Researchers measured Eu2Nb5O9 (P4/mmm, Z = 1, X-ray diffraction) and found that its cell volume V is 206.1 Å³.
When B6As (rhombohedral, R-3m, Z = 6, hexagonal axes) is measured, the cell volume V is 388.5 Å³.
Researchers measured CaIrO3 (Cmcm, Z = 4, 298 K, diffraction) and found that its cell volume V is 226.8 Å³.
When RbYbF3 (Pm-3m, Z = 1) is measured, the cell volume V is 92.96 Å³.
Researchers measured TbCo9Si4 (I4/mcm, Z = 4, diffraction) and found that its cell volume V is 695.9 Å³.
When UAl2 (MgCu2 type, Fd-3m, 24 atoms per cell, single crystal) is measured, the cell volume V is 470.9 Å³.
When Bi2Sr2Ca2Cu3O10 (2223, I4/mmm, 38 atoms per cell, ceramic, 298 K, Pb partly substituted for Bi, X-ray diffraction) is measured, the cell volume V is 541.1 Å³.
Researchers measured NiZn (β, B2, Pm-3m, Z = 1) and found that its cell volume V is 24.6 Å³.
When CdC5O2N5H3 (P21/c, Z = 4, 293 K, diffraction) is measured, the cell volume V is 760.4 Å³.
Researchers measured CaCrF5 (C2/c, 28 atoms per cell, diffraction) and found that its cell volume V is 395.1 Å³.
When RbCl (Fm-3m, Z = 4) is measured, the cell volume V is 287.5 Å³.
When ScInAu2 (Fm-3m, Z = 4, polycrystal, powder X-ray diffraction) is measured, the cell volume V is 300.1 Å³.
When V2P2PbO10 (P21/c, 60 atoms per cell, diffraction) is measured, the cell volume V is 753.4 Å³.
Researchers measured C10H22MgN4O16P4 (P-1, Z = 1, 294 K, diffraction) and found that its cell volume V is 537 Å³.
When Na2Au (Fe2B type, I4/mcm, Z = 4) is measured, the cell volume V is 301.9 Å³.
Researchers measured Na4H2RuN6O13 (C2/c, Z = 4, 293 K, diffraction) and found that its cell volume V is 1242 Å³.